Calculated properties

According to r²SCAN, Y4ZnIn (P4/mmm) has a calculated band gap of 0.00 eV.

According to r²SCAN, CaGa<sub>2</sub>S<sub>4</sub> (Fddd) has a Ga–S nearest-neighbor distance of 2.25 angstrom and a Ca–S nearest-neighbor distance of 3.00 angstrom.

According to r²SCAN, Sr<sub>2</sub>AgSn<sub>8</sub> (P4/mmm) has an intensity reflection coefficient at 450 nm of 74 %, an intensity reflection coefficient at 550 nm of 79 %, an intensity reflection coefficient at 633 nm of 81 % and an intensity reflection coefficient at 650 nm of 81 %.

According to r²SCAN, Ti<sub>5</sub>TaRu<sub>6</sub> (Immm) has a Ti 3d PDOS at E<sub>F</sub> (states/eV/Ti atom) of 0.30, a Ta 5d PDOS at E<sub>F</sub> (states/eV/Ta atom) of 0.25 and a Ru 4d PDOS at E<sub>F</sub> (states/eV/Ru atom) of 0.12.

When PbTe (Fm-3m) is measured, the zone-centre TO phonon is 32 cm⁻¹. At the PET-OMAD, harmonic, on a structure that the potential relaxed and DFT didn't level, rock-salt PbTe (Fm-3m) shows an ω<sub>TO</sub>(Γ) of 43.4 cm^-1.

According to r2SCAN+rVV10, a (10-2)-oriented surface of LaYb<sub>3</sub>S<sub>6</sub> (P2<sub>1</sub>/m) (terminated by La over S) has a surface energy of 0.80 J/m^2.

At the r²SCAN level, LaPt5 on Si(001) shows an areal energy density of the interface of -0.88 J/m^2.

According to HSE06, FrOsF<sub>6</sub> (R-3m) ((10-10) in-plane biaxial strain of -2%) has a unit cell dimension c of 8.264 angstrom, a mass per unit volume of 5.386 g/cc, an average nearest-neighbor distance of 2.047 angstrom, a d<sub>min</sub>(F–first shell) of 1.879 angstrom, a longest F bond length in the first coordination shell of 1.880 angstrom and a relative change in the (10-10) interplanar spacing of 1.641 %.

According to r²SCAN, CmTaO<sub>4</sub> (P2/c) has a m<sub>h</sub>* along c of 8.8 m0, a hole effective mass along b of 18 m0 and an effective mass of holes normal to the (100) plane of 23 m0.

Experimentally, BP (zinc blende, F-43m) has a highest zone-centre phonon of 794 cm⁻¹ (300 K, Raman scattering). According to LDA, BP (P4<sub>2</sub>/mnm) (remark: without LO-TO splitting) has an ω<sub>max</sub>(Γ) of 875 cm^-1.

According to r²SCAN, Rb<sub>2</sub>Hg<sub>2</sub>IrO<sub>6</sub> (P-1) has an EFG V<sub>zz</sub> (Rb) of -6.74 ×10²¹ V/m², an asymmetry parameter of the electric field gradient at Rb of 0.56, a Rb quadrupolar coupling constant C<sub>Q</sub> (absolute value) of 21.7 MHz and a Rb NQR frequency ν<sub>NQR</sub> (highest line) of 11.4 MHz.

According to r²SCAN, Ni<sub>2</sub>PdGe<sub>4</sub> (R-3m) has a bare Drude plasma energy of 6.37 eV, a minimum unscreened plasma energy over polarizations of 4.27 eV, a first (lowest) plasmon energy of 17.48 eV, a plasmonic figure of merit −ε′/ε″ at 633 nm of 0.13, a solar-weighted absorptance of an optically thick sample of 36 % and a daylight transmittance of a 10 nm film of 23 %.